First-principles data

At the r2SCAN+SOC level, CsHgBrI2 in P21/m shows an electron effective mass of 0.54 electron masses.
At the r2SCAN+rVV10 level, Ba2Zn2I in R-3m, rhombohedral shows a colour CIELAB (L*) of 71, a colour CIELAB (a*) of -4, a colour CIELAB (b*) of 27 and a colour CIELAB (C*) of 27.
At the r2SCAN+rVV10 level, KLuBeSe3 in Cmcm, orthorhombic shows an energy above hull of 39 meV/atom, a cohesive energy of 4.52 eV/atom and a density of 5.13 g/cm³.
According to r2SCAN+rVV10, Ba2SrCaS4 in P2/m has a volume of 29 Å³ per atom.
At the r2SCAN with HSE06 band edges level, the Tm_Mg defect in MgAl2O4 in Cmcm, orthorhombic (remark: further charges may be stable) shows a zero phonon line (hole capture at charge 0) of 6.76 eV, a relaxation energy (hole capture at charge 0) of 1.24 eV, a mean phonon energy (hole capture at charge 0) of 84 meV, a lower bound on the Huang Rhys factor (hole capture at charge 0) of 14.7, a classical barrier to nonradiative capture (hole capture at charge 0) of 6.13 eV and an emission peak if radiative (hole capture at charge 0) of 5.52 eV.
At the GGA-PBEsol level, Ir3Pt2Al5 in P4/mmm, tetragonal (+2% biaxial strain in the (001) plane) shows a density of states within about 0.2 eV of the Fermi level of 0.294 states/eV per atom and a mean in-plane stress, positive in tension of 2.157 GPa.
At the r2SCAN with HSE06 band edges level, Li on InAs(110) (remark: this method failed a lab check: a barrier's change between two contacts on one III–V crystal; this method failed a lab check: a barrier's change between two nitrides or other such compounds on Si or Ge) shows an electron barrier of -1.05 eV and a hole barrier of 1.30 eV.
At the r²SCAN level, CoPt2 in I41/amd, tetragonal shows a computed band gap with spin-orbit coupling of 0.00 eV.
At the r²SCAN level, BaYAu2 in P4/mmm shows a states at Fermi level with spin-orbit coupling of 0.83 per eV per atom.
According to HSE, V_F-La_Ca in cubic CaF2 (remark: shallow levels aren't counted) has a lowest stable charge of -2 e.
According to HSE, C8H9NO3 in P-1, triclinic has a computed least direct gap of 3.48 eV and a computed band gap with spin-orbit coupling of 3.48 eV.
At the AM05 level, YbCoNiSi2 in F222, orthorhombic (remark: 4f moments left out) shows a magnetic moment of 0.0 μB per atom.
According to HSE03, RhPt5 in C2/m, monoclinic has a density of states within about 0.2 eV of the Fermi level of 1.407 states/eV per atom.
According to r²SCAN, PdPtTe2 in P-3m1, trigonal has a formation energy of -0.3 eV per atom.
At the r2SCAN+rVV10 level, the BiInS2 (101) surface in P21/m, monoclinic shows a work function of 4.8 eV.
According to HSE06 + SOC, n-type conduction in LiSr3NbO6 in R-3c, rhombohedral has a Seebeck coefficient at 900 K (doping 1e+18 per cm³) of -774 μV/K, a Seebeck coefficient at 900 K (doping 1e+19 per cm³) of -575 μV/K, a Seebeck coefficient at 900 K (doping 1e+20 per cm³) of -377 μV/K and a Seebeck coefficient at 900 K (doping 1e+21 per cm³) of -178 μV/K.
At the r²SCAN level, YCu4Si3 in P4/mmm, tetragonal shows a mean energy of a set of vacancies of 1.53 eV.
At the r²SCAN level, Be3MgSeTe3 in R3m, rhombohedral (-0.8% uniaxial strain along [0001]) (remark: without LO-TO splitting) shows a highest zone-center phonon of 538 cm⁻¹.
At the r²SCAN level, SrNiSi in Pnma, orthorhombic shows a states at the Fermi level of 0.52 per eV per atom.
At the r²SCAN level, the YbCu4Cd (100) surface in F-43m, cubic (outermost layer Yb, subsurface 2 Cu) shows a work function of 2.6 eV.
According to Boltzmann equation in PET-MAD, on a structure that the potential relaxed and DFT didn't, AgLa3GeSe3S4 in P63, hexagonal (temperature: 300) has a share of the lattice thermal conductivity that is tunnelling between modes at 300 K by the Boltzmann equation in a learned potential of 12.62 %, a share of the heat-carrying phonons' scattering that is by four-phonon collisions at 300 K by the Boltzmann equation in a learned potential of 9.0 %, a free path beyond which half of the heat is carried at 300 K by the Boltzmann equation in a learned potential of 20.1 nm, a lattice thermal conductivity along a at 300 K by the Boltzmann equation in a learned potential of 1.03 W/(m K), a lattice thermal conductivity along b at 300 K by the Boltzmann equation in a learned potential of 1.03 W/(m K) and a lattice thermal conductivity along c at 300 K by the Boltzmann equation in a learned potential of 1.84 W/(m K).
At the r2SCAN shifted to the HSE06 gap level, huanzalaite (MgWO4) shows a refractive index at long wavelengths of 2.10, an electronic permittivity of 4.40, a refractive index at 589 nm of 2.15, a birefringence at long wavelengths of 0.102, a birefringence at 589 nm of 0.110 and a Abbe number of 29. Measurements on MgWO4 (P2/c) find a refractive index of 1.988 (at 633 nm, least principal value, prism coupler).
According to r²SCAN, the Pd2ZrGa (100) surface in Fm-3m, cubic (outermost layer 2 Pd, subsurface ZrGa) has a work function of 4.5 eV.
At the r2SCAN+D3(BJ) level, C14H12N2O4 in P-1, triclinic shows a lattice constant a of 3.762 Å, a lattice constant b of 8.804 Å, a lattice constant c of 9.609 Å, a density of 1.543 g/cm³ and a mean distance to the nearest neighbour of 1.133 Å. As measured, it has a = 3.875, b = 8.906, c = 10.016 Å (on the paper's own axes).
At the r2SCAN+rVV10 level, amorphous Hf0.64Si0.36O2 (remark: a learned potential made the glass; this method failed its lab check; its conductivities tend to be low) shows a Allen-Feldman thermal conductivity at 300 K of 0.674 W/(m K) and a thermal diffusivity at 300 K of 0.298 mm²/s.
At the r²SCAN level, GeSi64 in P-43m, cubic shows a density of 2.38 g/cm³.
According to r2SCAN with HSE06 band edges, the F_Se defect in Sr2Zn2O2SeS in P3m1, trigonal (in the growth that favours it most) (remark: further charges may be stable) has a formation energy with Fermi level at valence band top (charge +1) of 0.00 eV, a formation energy with Fermi level at valence band top (charge -1) of 4.37 eV and a formation energy with Fermi level at valence band top (charge -2) of 7.77 eV.
According to r²SCAN, La12Ni6Sb in Im-3 has a reflectance (450 nm) of 50 %, a reflectance (550 nm) of 53 %, a reflectance (633 nm) of 54 % and a reflectance (650 nm) of 55 %.
At the r²SCAN level, CaNi2Zn4 in I4/mmm, tetragonal shows a mean Bader charge (Ca) of 1.30 e, a mean Bader charge (Ni) of -0.33 e and a mean Bader charge (Zn) of -0.16 e.
According to r2SCAN+U, NiTiTeO6 in P-31c has a mean Bader basin volume (Ni) of 9.6 Å³, a mean Bader basin volume (Ti) of 6.8 Å³, a mean Bader basin volume (Te) of 8.4 Å³ and a mean Bader basin volume (O) of 12.3 Å³.
At the HSE06+D3 level, TeAsBr in P3m1, trigonal shows a computed smallest direct gap of 1.595 eV.
According to r2SCAN+rVV10, monoclinic Na3YCl6 has a volume of 24 Å³ per atom. Experimentally, it has a volume of 25.23 Å³/atom (293 K, diffraction).